## Fm-3m Ag(100) on P21/c PrCuS2(011)
r²SCAN+rVV10 results
closest atomic contact across the interface: 2.51 Å
interface dipole barrier: -0.0174 eV

## F-43m ErAuSn(110) on F-43m YNiSb(110)
r²SCAN+rVV10 results
separation work: 3.13 J m-2
closest atomic contact across the interface: 2.70 Å
interface dipole barrier: 0.691 eV

## Ca5Bi2O5 (space group P4/mmm)
r²SCAN, for the best-conducting or the mean polarisation results
lowest plasmon energy for the electric field along the most conductive direction or averaged over directions: 3.29 eV

## CsBiCuCl6 (space group C2)
r²SCAN+U+rVV10 results
net magnetization: 0.11 μB/atom

## K3VO3Se (space group P2_1/m, #11)
r²SCAN shifted to the HSE06 gap results
long-wavelength refractive index: 1.84
ion-clamped dielectric constant: 3.37
refractive index at 589 nm: 1.90
Δn(λ → ∞): 0.110
birefringence value (Δn) at λ = 589 nm: 0.161
νd: 18

## As2TeSe2 (space group C2/m, #12), arsenic vacancy, 4i Wyckoff site with reduced coordinates (0.12, 0, 0.43)
r²SCAN+rVV10 with HSE06 band edges results
remark: The perfect crystal gains by a distortion that a defect or a carrier set off in another calculation, so it is probably unstable at 0 K, and these numbers are for the undistorted form; From another starting structure this defect rearranged the whole cell, so a lower form exists, its energies are upper limits, and its levels may be wrong
(+/3-) defect level below the bottom of the conduction band: 0.53 eV

## HfNbPtS6 (space group P3m1, #156)
DFT-LDA results
ΔHf: -1.19 eV/atom

## PbCrPuO6 (space group P-31c, #163)
r²SCAN+U results
energy above the hull (EAH): 248 meV atom⁻¹
mass per unit volume: 7.66 g/cc

## WIr2Pt2 (space group P4/n, #85), 2/2 superlattice
r²SCAN results
mass per unit volume: 21.29 g/cc
average nearest-neighbor distance: 2.697 Å
a: 6.195 Å
cell length c: 7.791 Å
average distance between Pt and its 12 nearest neighbours: 2.792 Å
average distance between Ir and its 12 nearest neighbours: 2.746 Å

## Pb4SiGe3 (space group P3m1)
PET-OMAD-S (machine-learned potential) results
min. optical phonon freq. at Γ (imag. as negative): 20.09 cm^-1

## ordered Pt3In0.5Al0.5 (space group P4/mmm, #123)
GGA-PBEsol results
volume: 15.2 Å^3/atom

## C7H6N4S3 (space group P2_1, #4)
r²SCAN+rVV10 results
Bader partial charge averaged over C sites: 0.41 e
Bader partial charge averaged over H sites: 0.06 e
Bader partial charge averaged over N sites: -1.06 e
Bader partial charge averaged over S sites: 0.35 e

## HoNiP (space group P63/mmc)
r²SCAN results
Ni–P nearest-neighbor distance: 2.23 Å
Ho–Ni nearest-neighbor distance: 2.90 Å
Ho–P nearest-neighbor distance: 2.92 Å

## BiWO4 (space group Cmcm)
r²SCAN+U results
Bi 6s PDOS at EF (states/eV/Bi atom): 0.00
Bi 6p PDOS at EF (states/eV/Bi atom): 0.031
W 5d PDOS at EF (states/eV/W atom): 0.30
O 2p PDOS at EF (states/eV/O atom): 0.037

## Nb3Al2 (space group P4/mbm, #127)
r²SCAN results
plasma energy: 3.57 eV
RMS Fermi velocity: 4.81 ×10⁵ m/s
bulk resistivity × electron mean free path: 19.1 ×10⁻¹⁶ Ω m²
minimum plasma frequency: 2.78 eV
ħω_p (max): 4.77 eV
ρ0λ along the best axis: 10.7 ×10⁻¹⁶ Ω m²

## HfAg, film with its surfaces parallel to the (001) planes, approx. thickness 13 Å, Ti instead of the outermost Hf
PBEsol+SOC results
electron work function: 3.76 eV

## antifluorite Mg2C, hole transport
r²SCAN + SOC results
remark: The undoped crystal's own electrons and holes change the coefficient by 10 μV/K or more up to 10¹⁸ per cm³ at 900 K, and the second set's often at heavier doping and lower temperature too. Those values hang on the gap, and on giving electrons and holes the same relaxation time. r2SCAN usually makes a gap too narrow. HSE06 gives these bands a gap of 1.39 eV
absolute Seebeck coefficient S(T = 300 K) at doping level N = 1e+18 cm⁻³: 693 μV/K
absolute Seebeck coefficient S(T = 300 K) at doping level N = 1e+19 cm⁻³: 495 μV/K
absolute Seebeck coefficient S(T = 300 K) at doping level N = 1e+20 cm⁻³: 298 μV/K
absolute Seebeck coefficient S(T = 300 K) at doping level N = 1e+21 cm⁻³: 114 μV/K

## Ba4AgCuO6 (space group Cmcm, #63), 600 K
r²SCAN results
median heat-carrier MFP: 16 nm
median group velocity of heat-carrying phonons: 2.3 km/s
median τ of heat-carrying phonons: 6.8 ps

## YScAgAu (space group F-43m, #216)
r²SCAN results
real dielectric function ε1(633 nm): -5.0
Im(ε) at 633 nm: 7.1

## Rh5Al2As (space group Pbam, #55)
r²SCAN results
bare intraband plasma frequency ħω_p: 2.60 eV
minimum unscreened plasma energy over polarizations: 2.30 eV
energy of the lowest-lying plasmon: 20.98 eV
percentage of solar radiation absorbed by an opaque slab: 42 %
visible transmittance T_vis at a film thickness of 10 nm: 16 %
bandwidth of hyperbolic dispersion: 0.00 eV

## Ti3Rh6Fe2Ni (space group C2/m, #12)
PET-OMat-S (machine-learned potential) results
bulk modulus B0: 147 GPa

## Na3Ag3CuF8 (space group C2/m, #12)
r²SCAN results
electron effective mass along c: 6.2 m_e
b-axis electron effective mass: 8.9 m_e

## VMnFeSi (space group F-43m), (110) surface, ending in VMnFeSi over VMnFeSi
r²SCAN results
tensile surface stress τ averaged over in-plane directions: 3.5 N/m

## cubic AgCl(100) deposited on tetragonal GeO2(100)
r²SCAN+rVV10 with HSE06 band edges results
band offset VBM(film) − VBM(substrate): 3.02 eV
band offset CBM(film) − CBM(substrate): 1.63 eV

## CuInSe2 (space group I-42m, #121)
r²SCAN+rVV10 results
remark: without LO-TO splitting
highest phonon wavenumber at q = 0 (without LO–TO splitting): 305 cm^-1
expt.: CuInSe2 (I-42d): highest zone-centre phonon 212 cm⁻¹ (unpolarised far-infrared reflectivity)

## NaTl3Fe2Cl8 (space group C2)
HSE results
size of the largest magnetic moment inside any iron atomic sphere: 3.48 Bohr magnetons

## CsGaTe2 (space group Ama2)
r²SCAN results
calculated direct gap Eg,dir: 1.797 eV

## Ba3RhSn3 (space group C2/m), 119Sn Mössbauer spectrum
r²SCAN results
average isomer shift relative to CaSnO3 or SnO2: 2.01 mm/s

## antiperovskite Nd3AlC
r²SCAN results
elastic shear modulus: 48.3 GPa
Young modulus: 117 GPa
Poisson's ratio: 0.21
mass per unit volume: 5.90 g/cc
bulk modulus (K): 67.4 GPa
universal anisotropy index (5G_V/GR + KV/KR − 6): 0.00

## LaZnAsN (space group P6_3mc, #186)
r²SCAN results
real dielectric function ε1(633 nm): 0.33
Im(ε) at 633 nm: 2.9

## Sr2Pt4Bi3Sb (space group P-4m2)
r²SCAN+rVV10 results
volume: 24.8 Å^3/atom

## Nb6MnRu5 (space group Immm, #71)
r²SCAN results
Bader partial charge averaged over Nb sites: 1.03 e
Bader partial charge averaged over Mn sites: -0.33 e
Bader partial charge averaged over Ru sites: -1.17 e